Formula	Space group	Case	Theory	Volume [Å^3/atom]	experiment
hexagonal perovskite CdCsCl$_{3}$	-	-	r²SCAN+rVV10	29	volume 29.21 Å³/atom (diffraction)
α-Sn	-	at p = 0.5 GPa	PET-OMat-S (machine-learned potential)	36	Sn (Fd-3m) at ambient pressure: volume 34.19 Å³/atom (diffraction)
rock-salt CsF	Fm-3m	at 6 GPa	r2SCAN meta-GGA	23	CsF (Fm-3m) at ambient pressure: volume 27.11 Å³/atom (diffraction)
Sr$_{2}$Ge	Fm$\bar{3}$m	-	r2SCAN meta-GGA	37	Sr2Ge (Pnma): volume 33.67 Å³/atom (diffraction)